Computed values

When InGa3N3As (space group P3m1) is calculated with LDA (remark: doubtful: it includes the strain energy of another functional's geometry), the ΔH<sub>f</sub> is -0.39 eV/atom.

When the Zn<sub>0.25</sub>Cd<sub>0.75</sub>S<sub>0.8125</sub>Se<sub>0.1875</sub>/Al<sub>0.0625</sub>In<sub>0.9375</sub>P interface, pseudomorphic on InP(110) is calculated with HSE06 + SOC, the valence band offset ΔE<sub>v</sub> (positive if lower in Al0.0625In0.9375P) is -0.769 eV, the theoretical bandgap of Zn<sub>0.25</sub>Cd<sub>0.75</sub>S<sub>0.8125</sub>Se<sub>0.1875</sub> is 1.976 eV and the theoretical bandgap of Al0.0625In0.9375P is 1.468 eV.

When tin sitting on gallium or indium sites where the In<sub>0.5</sub>Ga<sub>0.5</sub>As layer meets the underlying InP(001) (1.43 x 10^14 cm^-2) is calculated with r2SCAN, the E<sub>rel</sub> (In site, InP interior, main interface site = 0) is 0.18 eV, the energy for In-site substitution in the seventh InP atomic plane with respect to the main interfacial site is 0.18 eV, the E(In site, InP atomic layer 3) − E(main interface site) is 0.13 eV, the site energy w.r.t. the main interface site (substituting for In, 1st InP atomic layer) is 0.08 eV, the dopant energy on the In lattice site in the second In<sub>0.5</sub>Ga<sub>0.5</sub>As atomic layer from the interface, relative to the primary interface site is 0.00 eV and the dopant energy on the Ga lattice site in the second In<sub>0.5</sub>Ga<sub>0.5</sub>As atomic layer from the interface, relative to the primary interface site is 0.04 eV.

We ran HSE06 on HoYCu2O4 (space group P-3m1) (remark: 4f levels left out) and found that its theoretical direct gap E<sub>g</sub>^dir is 4.06 eV.

We ran r2SCAN+rVV10 on BiInTe<sub>2</sub> (space group No. 160) (at T = 300 K) and found that its median mean free path Λ of thermal energy carriers is 4.9 nm, its median velocity of the phonons responsible for heat conduction is 1.1 km s⁻¹ and its τ<sub>median</sub> of heat-conducting phonons is 4.6 ps.

When NiSi(BO3)2 (space group R-3) is calculated with r2SCAN+U shifted to the HSE06 gap, the direct absorption onset at α = 1 μm⁻¹ is 6.00 eV, the theoretical E<sub>onset</sub> − E<sub>g</sub> is 0.22 eV, the direct absorption onset at α = 10 μm⁻¹ is 6.51 eV, the α at 589 nm (direct transitions only) is 0.00 per μm and the theoretical maximum power conversion efficiency of a 0.5 μm thick solar cell from direct absorption is 0.0 %.

We ran r2SCAN with the coupling to phonons on Mg<sub>2</sub>In<sub>7</sub> (space group No. 12) (spin-orbit: if heavy) and found that its Sommerfeld coefficient γ (r2SCAN, SOC-corrected where applicable) is 14.55 mJ/(mol K²).

We ran r2SCAN on Mn<sub>2</sub>FeAuN (space group No. 123) and found that its quadrupole asymmetry parameter for iron is 0.00.

We ran r2SCAN+rVV10 on MoCoPd3P5 (space group P1) and found that its magnetic moment is 0.00 μB/atom.

When Zr<sub>2</sub>VMn<sub>3</sub> (space group No. 166) is calculated with r2SCAN, the electric field gradient (EFG) V<sub>zz</sub> at zirconium nuclei is -1.78 ×10²¹ V/m², the quadrupole asymmetry parameter for zirconium is 0.00, the absolute value of the nuclear quadrupole coupling constant of zirconium is 7.56 MHz, the position of the highest-frequency peak in the zirconium NQR spectrum is 2.27 MHz, the electric field gradient (EFG) V<sub>zz</sub> at vanadium nuclei is -2.35 ×10²¹ V/m² and the quadrupole asymmetry parameter for vanadium is 0.00.

We ran PBEsol on BeHgCdS<sub>3</sub> (space group No. 44) (remark: doubtful) and found that its ⟨ε<sub>∞</sub>⟩ is 7.287 and its n<sub>∞</sub> (orientational average) is 2.699.

We ran r2SCAN + SOC on hole carriers in Mo<sub>3</sub>Te<sub>2</sub>S<sub>4</sub> (space group No. 156) (remark: The undoped crystal's own electrons and holes change the coefficient by 10 μV/K or more up to 10²⁰ per cm³ at 300 K, up to 10²¹ at 600 K and up to 10²¹ at 900 K, and the second set's often at heavier doping and lower temperature too. Those values, of which some even have their sign reversed, hang on the overlap, and on giving electrons and holes the same relaxation time. r2SCAN can close a real gap. HSE06 gives these bands no gap) and found that its S at carrier concentration 1e+18 cm⁻³ and T = 600 K is 0 μV/K, its S at carrier concentration 1e+19 cm⁻³ and T = 600 K is 1 μV/K, its S at carrier concentration 1e+20 cm⁻³ and T = 600 K is 12 μV/K and its S at carrier concentration 1e+21 cm⁻³ and T = 600 K is 37 μV/K.

We ran r2SCAN on Sr<sub>2</sub>Mg<sub>17</sub> (space group No. 194) (at T = 600 K) and found that its 100 × F<sub>cubic</sub>/F<sub>harmonic</sub> at classical thermal displacements is 28, its percentage contribution of four-phonon processes to the scattering of heat-carrying phonons is 10 and its coherence contribution to lattice thermal conductivity in percent is 29.

We ran r2SCAN on SrPt2Ge2 (space group P4/nmm) and found that its theoretical density is 10.5 g/cm^3.

We ran r2SCAN+rVV10 on the 119Sn Mössbauer spectrum of Sn2SeS (space group Pmc21) and found that its mean IS (vs. CaSnO<sub>3</sub> or SnO<sub>2</sub>) is 3.28 mm/s.

We ran r2SCAN on CuCo3Sn2S8 (space group Imm2) and found that its total m<sub>s</sub> (with SOC) is 2.00 μB per formula unit.

When Ti<sub>5</sub>ZnBi<sub>2</sub> (space group No. 140) is calculated with r2SCAN, the 6p orbital population per Bi atom (occupied states) is 3.8 and the normalized first moment of the occupied Bi 6p projected density of states about E<sub>F</sub> is -3.70 eV.

We ran r2SCAN on TiVCu<sub>4</sub>Al<sub>2</sub> (space group No. 123) and found that its mean Bader effective charge Q<sub>B</sub> of Ti is 1.34 e, its mean Bader effective charge Q<sub>B</sub> of V is 0.94 e, its mean Bader effective charge Q<sub>B</sub> of Cu is -1.23 e and its mean Bader effective charge Q<sub>B</sub> of Al is 1.32 e.

When Mn<sub>2</sub>Ge (100) (space group No. 139) (film thickness 8.8 Å) is calculated with r2SCAN, the magnetic moment is 2.47 μB/atom.

We ran HSE06 on CrB-type ZrNi and found that its volume is 16.4 Å^3/atom. When it is measured, the volume is 16.65 Å³/atom (diffraction).

When electrons in Sr2ZnZrS5 (space group Cmc21) is calculated with r2SCAN + SOC, the S at carrier concentration 1e+18 cm⁻³ and T = 900 K is -622 μV/K, the S at carrier concentration 1e+19 cm⁻³ and T = 900 K is -430 μV/K, the S at carrier concentration 1e+20 cm⁻³ and T = 900 K is -234 μV/K and the S at carrier concentration 1e+21 cm⁻³ and T = 900 K is -60 μV/K.

When MgGa<sub>2</sub>SiN<sub>4</sub> (space group No. 25) is calculated with r2SCAN, the volume is 11.1 Å^3/atom.

We ran r2SCAN+D3(BJ) on GeAlSbSe (space group No. 156) and found that its volume is 27.5 Å^3/atom.

When Mg<sub>5</sub>Rh<sub>2</sub>Pd (space group No. 55) is calculated with r2SCAN, the density of electronic states at ε<sub>F</sub> is 0.47 per eV per atom.